Computed values

Ca2SnO4 (Pbam, No. 55), Ca_{Sn}, growth conditions giving the lowest defect formation energy by r2SCAN with HSE06 band edges => E_form at the VBM (q = +1) 2.89 eV, E_form at the VBM (q = -1) 4.23 eV, E_form at the VBM (q = -2) 6.34 eV
Li5TcN4 (Pmmn, No. 59) by r2SCAN meta-GGA => EFG tensor eigenvalue V_zz for Tc 4.24 ×10²¹ V/m², EFG asymmetry parameter η at the Tc site 0.42, modulus of the technetium nuclear quadrupole coupling e²Qq/h 13.2 MHz, position of the highest-frequency peak in the technetium NQR spectrum 2.17 MHz
AgAs2O6 (C2/c, No. 15) by HSE06 hybrid DFT => calculated minimum direct band gap 1.96 eV
HfTa4Fe5 (P4/mmm) by r2SCAN meta-GGA => Hf 5d contribution to N(E_F) in states per eV per Hf atom 0.41, Ta 5d contribution to N(E_F) in states per eV per Ta atom 0.57, Fe 3d contribution to N(E_F) in states per eV per Fe atom 0.45
Zr3Ag4Zn2 (Cccm) by r2SCAN meta-GGA => EFG tensor eigenvalue V_zz for Zn 5.65 ×10²¹ V/m², EFG asymmetry parameter η at the Zn site 0.29, modulus of the zinc nuclear quadrupole coupling e²Qq/h 16.7 MHz, position of the highest-frequency peak in the zinc NQR spectrum 4.92 MHz
CaBiN (Pmmn, No. 59) by AM05 (remark: doubtful) => near-Fermi-level density of states (DOS, window half-width ≈ 0.2 eV) 0.160 states/eV per atom
Sn2GeS4 (Cm, No. 8) by r2SCAN+rVV10 shifted to the HSE06 gap => calculated absorption edge offset above E_g 0.71 eV, direct absorption onset at α = 10 μm⁻¹ 2.19 eV, direct optical absorption coefficient α at λ = 589 nm 6.6 per μm, ideal solar conversion efficiency of a 0.5 micron thick PV cell without phonon-assisted absorption 15.6 %
MgMnTiS4 (Imma, No. 74) by r2SCAN meta-GGA => ρλ product along the least favorable axis 142 ×10⁻¹⁶ Ω m², spin polarization of the current 100 %
Ga2AlAs3 (Cc) by DFT (PBEsol) => calculated smallest valence-to-conduction band gap at the same k-point 0.911 eV
weberite-type Ca2Sb2O7 by HSE06 hybrid DFT => calculated energy band gap 3.79 eV; vs lab value: optical gap 4.5 eV (from a Tauc plot, at an unstated temperature, by diffuse reflectance, on a powder)
MgHg3Se4 (P-43m) by r2SCAN+rVV10 => density ρ 6.93 g/cm³, energy above the convex hull of competing phases 37 meV per atom, cohesive energy 2.38 eV/atom
La2Ni4AuSn3 (P-4m2, No. 115) by r2SCAN meta-GGA => unscreened Drude plasma energy 3.82 eV, smallest principal value of unscreened ħω_p 2.65 eV, lowest-energy plasmon 12.92 eV, plasmonic quality factor −ε_1/ε_2 at 633 nm 0.32, total solar absorptance of an opaque surface 44 %, visible light transmittance of a 10 nm film 36 %
CaPd4Al6 (P-6m2, No. 187) by r2SCAN meta-GGA => B_0 119 GPa
Hf2Co2Ni5 (C2/m) by r2SCAN meta-GGA => density of electronic states at ε_F 0.64 per eV per atom
ZrRuTe (Pnma, No. 62), (110) facet by r2SCAN meta-GGA => surface energy per unit area 1.14 J m⁻²
Sc4Pd3PtBi4 (P-43m, No. 215), using the Gd4Pd3PtBi4 cell parameters by HSE06 hybrid DFT => calculated energy band gap 0.00 eV
CaPd3In2 (P63/mmc) by r2SCAN meta-GGA => width of the hyperbolic region 0.00 eV, mean imaginary part of the interband dielectric function from 800 to 2500 nm 30
cubic LiZn(111) on rhombohedral B(10-11) by r2SCAN+rVV10 with HSE06 band edges (remark: this method failed a lab check: a barrier's change between two metals on one substrate) => electron barrier height 1.24 eV, hole barrier height 0.81 eV
Rb2BaP4O12 (I-4) by r2SCAN meta-GGA => hole effective mass m_h* in the (001) plane 32 m₀, m_h* (∥ c) 36 m₀
Ga2S2Te (Cc, No. 9), under uniaxial strain of -3% in the [100] direction by PET-MAD-S 1.6 (machine-learned potential) => lowest optical phonon frequency at Γ (imaginary shown as negative) 56.12 1/cm
PbHg3Te4 (P-43m) by MACE-MPA-0 (machine-learned potential) => atomic volume 40.2 Å^3/atom
Zr2FeZn3 (R-3m, No. 166) by WC => total magnetic moment per atom 0.00 Bohr magnetons per atom
NiPtHfO6 (P42nm) by r2SCAN+U => total magnetic moment per atom 0.00 Bohr magnetons per atom
La2ZnPtO6 (P21/c, No. 14), mobile electrons by HSE06 with spin–orbit coupling => thermoelectric power (TEP) at 900 K with doping of 1e+18 per cubic centimetre -734 μV K⁻¹, thermoelectric power (TEP) at 900 K with doping of 1e+19 per cubic centimetre -536 μV K⁻¹, thermoelectric power (TEP) at 900 K with doping of 1e+20 per cubic centimetre -339 μV K⁻¹, thermoelectric power (TEP) at 900 K with doping of 1e+21 per cubic centimetre -152 μV K⁻¹